{"formula": "CsTlCdCl6", "sg": "P312", "xc": "r2SCAN+rVV10", "calculated minimum direct band gap with spin-orbit coupling [eV]": 2.92}
{"formula": "CeIr₃Si₂ (cerium iridium silicide)", "sg": "P6/mmm", "xc": "r²SCAN", "silicon 3p occupation number per atom": 2.7, "barycentre of the filled part of the Si 3p band referenced to the Fermi energy [eV]": -4.83}
{"formula": "cubic Laves phase Rh₂Y", "xc": "r²SCAN", "formation enthalpy [eV/atom]": -0.77, "lab value": "formation enthalpy = -196 kJ/mol, or -0.678 eV per atom (by direct-synthesis calorimetry)"}
{"formula": "C₂₂H₁₂N₂O₂S", "sg": "P1̄", "case": "under 1 GPa pressure", "xc": "rVV10", "longest O bond length in the first coordination shell [Å]": 1.458, "volume change [%]": -5.685}
{"formula": "NbPdPt₂ intermetallic", "sg": "Pmmn", "xc": "r²SCAN", "shortest Nb–Pt bond length [Å]": 2.76, "shortest Nb–Pd bond length [Å]": 2.78}
{"formula": "Ga₂Ag₂Se₃S", "sg": "C2", "case": "F_Se defect, Wyckoff 2a (0, 0.72, 0), at the chemical potential limit that most favors the defect", "xc": "r2SCAN with HSE06 band edges", "defect formation energy ΔHD,q (q = +1, EF = EV) [eV]": 0.35, "defect formation energy ΔHD,q (q = -1, EF = EV) [eV]": 3.04}
{"formula": "Pb₂Ti₃O₈ (lead titanium oxide)", "sg": "C2/m", "case": "free carriers (electrons)", "xc": "HSE06 + spin-orbit coupling", "Seebeck coefficient α for a doping density of 1e+18/cm³ at 900 K [μV K⁻¹]": -724, "Seebeck coefficient α for a doping density of 1e+19/cm³ at 900 K [μV K⁻¹]": -526, "Seebeck coefficient α for a doping density of 1e+20/cm³ at 900 K [μV K⁻¹]": -331, "Seebeck coefficient α for a doping density of 1e+21/cm³ at 900 K [μV K⁻¹]": -160}
{"formula": "Rb₂TeO₂F₄", "sg": "I4/m", "case": "-1.6% strain applied along the [001] axis", "xc": "LDA", "calculated electronic band gap [eV]": 3.34}
{"formula": "GaNbO₄ (gallium orthoniobate)", "sg": "Pnc2", "xc": "r²SCAN", "mean Ga Bader volume [Å^3]": 7.1, "mean Nb Bader volume [Å^3]": 9.0, "mean O Bader volume [Å^3]": 11.9}
{"formula": "La₄Co₂Ag intermetallic", "sg": "Cmcm", "xc": "r²SCAN", "lanthanum 5d density of states at the Fermi energy per eV per lanthanum atom": 0.79, "lanthanum 4f density of states at the Fermi energy per eV per lanthanum atom": 0.068, "cobalt 3d density of states at the Fermi energy per eV per cobalt atom": 0.47, "silver 4d density of states at the Fermi energy per eV per silver atom": 0.030}
{"formula": "Mn₂Cs₃Br₂Cl₅", "sg": "I4/mmm", "xc": "r2SCAN+U+rVV10", "chlorine 3p occupation number per atom": 5.7, "Cl 3p-band center vs. VBM (occupied states) [eV]": -1.84}
{"formula": "Al₂VS₄ (aluminum vanadium sulfide)", "sg": "C2/m", "xc": "r²SCAN", "elastic modulus c44 [GPa]": 32.5, "elastic modulus c55 [GPa]": 46.9, "elastic modulus c66 [GPa]": 58.5, "elastic modulus c15 [GPa]": -5.3, "elastic modulus c25 [GPa]": -12.8, "elastic modulus c35 [GPa]": -10.7}
{"formula": "Pnma Ca₂Ge (100) with an I4/mmm Ca₄Bi₂O (001) overlayer", "xc": "r2SCAN+rVV10 with HSE06 band edges", "ΔEv (Ca₄Bi₂O relative to Ca₂Ge) [eV]": 0.53, "ΔEc (Ca₄Bi₂O relative to Ca₂Ge) [eV]": 0.76}
{"formula": "Y2Pd4AlSi3", "sg": "P-4m2", "xc": "r²SCAN", "reflectivity at 450 nm [%]": 44, "reflectivity at 550 nm [%]": 48, "reflectivity at 633 nm [%]": 52, "reflectivity at 650 nm [%]": 54}
{"formula": "Pa₆BCl₁₅", "sg": "Im3̄m", "xc": "r2SCAN+rVV10 shifted to the HSE06 gap", "α_direct at λ = 589 nm [per μm]": 12, "ideal PCE at 0.5 μm absorber thickness (direct transitions only) [%]": 24.0}
{"formula": "Rb₄GeSiO₆", "sg": "Cm", "xc": "r²SCAN", "density-of-states mass of conduction electrons [m_0]": 0.45, "effective DOS Nc (T = 300 K) [cm⁻³]": 7.6e+18, "E_CB2 − E_CB1 [eV]": 2.26, "hole density-of-states effective mass [m_0]": 25, "NV (300 K) [cm⁻³]": 3.1e+21, "E(VB) − E(VB−1) [eV]": 0.07}